Computed values

1. Cs3RhBr6 [C2/m]: r2SCAN+rVV10 formation energy -1.4 eV per atom
2. TiMoSi [Ima2]: PET-MAD-S 1.6 (machine-learned potential) formation energy -0.6 eV per atom
3. SrCu2O4 [Cmmm]: DFT-HSE06 formation energy -1.2 eV per atom
4. TaAlN [P4/nmm]: PET-OMat-S (machine-learned potential) formation energy -0.6 eV per atom
5. B19 NbPt: PET-OMAD-S (machine-learned potential) formation energy -0.7 eV per atom
6. IrNiCu3Al5 [Cm]: MS-PBEl (remark: doubtful: it includes the strain energy of another functional's geometry) formation energy -0.5 eV per atom
7. pyrochlore Sm2Sn2O7: DFT-r2SCAN formation energy -2.8 eV per atom [experiment: formation enthalpy -3059 kJ/mol (drop solution calorimetry with the oxides' enthalpies)]
8. Cd2ScGe [P4/mmm]: PET-OMat-S (machine-learned potential) formation energy -0.3 eV per atom
9. Pa3Ge [Pm-3m]: DFT-r2SCAN formation energy -0.3 eV per atom
10. Cd2HgSnTe4 [P1]: DFT (LDA) formation energy -0.2 eV per atom
11. Cu8GaGe2 [Immm]: DFT-PBEsol formation energy 0.0 eV per atom
12. Sr3TiSn2O9 [P-3m1]: r2SCAN+D3(BJ)-ATM formation energy -2.8 eV per atom
13. Ca2Y2O5 [Cmce]: DFT-HSE06 formation energy -3.3 eV per atom
14. Y3PdZn8 [R3m]: DFT-r2SCAN formation energy -0.4 eV per atom
15. ScZr2In [Cmcm]: DFT-r2SCAN formation energy -0.3 eV per atom
16. WSi3 [I4/mmm]: DFT-r2SCAN formation energy 0.1 eV per atom